- AgCu₃Au₃In [P-6m2], 9 GPa: MACE-MPA-0 (machine-learned potential) volume per atom 15 Å3/atom
- AlTe [P63/mmc]: r2SCAN+rVV10 volume per atom 31 Å3/atom
- Li₄NiOsO₆ [C2]: r2SCAN+U volume per atom 9 Å3/atom
- beta-Ga2O3 [C2/m], -1.5% biaxial strain in the (010) plane: PBEsol volume per atom 10 Å3/atom; vs measured: unstrained Ga2O3 (C2/m): volume 10.44 Å³/atom (273 K, diffraction)
- ZnHgSSe [P2/m]: r2SCAN volume per atom 20 Å3/atom
- fct iron platinum: LDA volume per atom 13 Å3/atom; vs measured: volume 13.70 Å³/atom (diffraction)
- Sc6BS5 [C2/m]: r2SCAN volume per atom 17 Å3/atom
- NbSnPb [Cc]: PBEsol volume per atom 23 Å3/atom